formula & space group & system & observed & method & remark & result \\
\hline
hexagonal TiMo$_{2}$AlC$_{2}$ & P6$_{3}$/mmc, #194 & - & - & DFT (r2SCAN) & - & V$_{zz}$ at the C nucleus -0.49 ×10²¹ V/m²; EFG asymmetry (C) 0.00 \\
rhombohedral AgNi$_{8}$In$_{3}$ & R3m, #160 & under 5 GPa pressure & - & DFT-PBEsol & - & mean atomic volume 12.8 Å³/atom \\
NaCl-type DySb & - & - & - & r2SCAN+rVV10 & - & unscreened Drude ħω_p 2.44 eV; lowest plasmon frequency 15.35 eV; solar energy absorption of an opaque layer 60 %; T$_{vis}$ of a 10 nm film 36 %; mean imaginary part of the interband dielectric function from 800 to 2500 nm 9.5 \\
cubic ZrPtNi$_{4}$ & F$\bar{4}$3m, #216 & - & - & DFT (r2SCAN) & without LO-TO splitting & ω$_{max}$(Γ) 376 cm-1 \\
tetragonal LiCa$_{2}$FeN$_{2}$ & P4$_{2}$/mnm, #136 & - & - & DFT (r2SCAN) & - & energy separation to the next valence band of the same spin 0.00 eV \\
triclinic Rb$_{12}$AgU$_{5}$Br$_{36}$ & P$\bar{1}$, #2 & - & - & r2SCAN+U & - & theoretical E$_{gap}$ 0.61 eV \\
rhombohedral ordered Hg$_{0.75}$Zn$_{0.25}$S & R3m, #160 & - & - & Stillinger-Weber (force field) & - & frequency of the lowest Γ-point optical mode (negative values denote imaginary frequencies) 39.27 cm-1 \\
monoclinic VCu & P2$_{1}$/m, #11 & without spin polarization & - & DFT (r2SCAN) & - & ρ 7.69 g/cm3; cohesive energy of the solid 4.27 eV/atom; Fermi-level density of states 0.943 per eV per atom \\
cubic MoSI & F$\bar{4}$3m, #216 & calculated at 600 K & - & DFT (r2SCAN) & - & heat-carrier mean free path (median) 21 nm; median heat-carrier speed 2.3 km s⁻¹; median relaxation time of heat-carrying phonons 9.2 ps \\
ZrTeS4 & - & sheet & - & DFT (r2SCAN) & - & electron affinity χ 4.78 eV \\
orthorhombic Cs$_{2}$PdBr$_{2}$F$_{2}$ & Pmm2, #25 & - & - & r2SCAN+rVV10 & - & formation energy relative to the convex hull 22 meV atom⁻¹; cohesive energy of the solid 3.41 eV/atom; ρ 4.48 g/cm3 \\
monoclinic MgZnCdSSe$_{2}$ & Cc, #9 & - & - & r2SCAN+SOC & doubtful: it includes the strain energy of another functional's geometry & E$_{form}$ -1.07 eV/atom \\
hexagonal BaLaPd$_{4}$Sn$_{2}$ & P$\bar{6}$m2, #187 & - & - & DFT (r2SCAN) & - & reflectance at a wavelength of 450 nm 39 %; reflectance at a wavelength of 550 nm 40 %; reflectance at a wavelength of 633 nm 39 %; reflectance at a wavelength of 650 nm 41 % \\
orthorhombic ScZrCu & Fmmm, #69 & - & - & DFT (r2SCAN) & - & spectral position of the reflectivity minimum 420 nm; reflectance R(λ$_{dip}$) 50 % \\
C7H5O2I & P21 & - & - & r2SCAN+rVV10 & - & theoretical E$_{gap}$ 2.37 eV \\
orthorhombic Na$_{2}$V$_{3}$SeS$_{6}$ & Amm2, #38 & - & - & hybrid DFT (HSE06) & - & theoretical E$_{gap}$ 0.88 eV \\
monoclinic CuPdBr$_{6}$ & C2/m, #12 & - & - & r2SCAN+rVV10 shifted to the HSE06 gap & - & theoretical absorption onset energy minus bandgap 0.16 eV; lowest photon energy with direct absorption coefficient α$_{dir}$ ≥ 10 μm⁻¹ 1.69 eV; 589 nm absorption coefficient due to k-conserving transitions 32 per μm; ideal solar conversion efficiency of a 0.5 micron thick PV cell without phonon-assisted absorption 27.8 % \\
CaPt4B & P6/mmm & - & - & DFT (r2SCAN) & - & E$_{form}$ -0.72 eV/atom \\
TaSe$_{2}$–single-layer GeS interface & - & - & - & r2SCAN+rVV10 & - & unrelaxed interfacial cleavage energy 0.313 J/m^2; out-of-plane spacing between the 2D layer and the electrode 3.216 Å; WF of the contact 5.589 eV; ΔE$_{vac}$ on adding the sheet -0.271 eV \\
rhombohedral Sr$_{3}$LuRhO$_{6}$ & R$\bar{3}$c, #167 & - & - & DFT (r2SCAN) & - & first-neighbor distance r(Rh–O) 2.08 Å; first-neighbor distance r(Lu–O) 2.23 Å; first-neighbor distance r(Sr–O) 2.50 Å \\
Al2SbAs & P-4m2 & - & - & r2SCAN and r2SCAN+rVV10 & signs depend on the cell's orientation & r$_{13}$ -1.18 pm/V; r$_{51}$ -1.06 pm/V \\
monoclinic ordered Ga$_{0.5}$Al$_{0.5}$N & Cm, #8 & under uniaxial strain of +2.25% in the [100] direction, other dimensions fixed & Ga0.5Al0.5N (alloy, P63mc): electronic permittivity = 4.4 (film, in the basal plane, infrared ellipsometry) & DFT (r2SCAN) & - & frequency of the lowest Γ-point optical mode (negative values denote imaginary frequencies) 158.8 cm-1; one-third of the trace of the high-frequency dielectric tensor 4.830; direction-averaged n(0) 2.198 \\
monoclinic ordered Sc$_{2}$P$_{0.5}$As$_{0.5}$Bi & P2/m, #10 & under 0.5 GPa pressure & - & DFT (r2SCAN) & - & frequency of the lowest Γ-point optical mode (negative values denote imaginary frequencies) 71.78 cm-1 \\
Fe2Ge & Pnma & - & - & DFT (r2SCAN) & - & net magnetic moment μ 1.65 Bohr magnetons per atom \\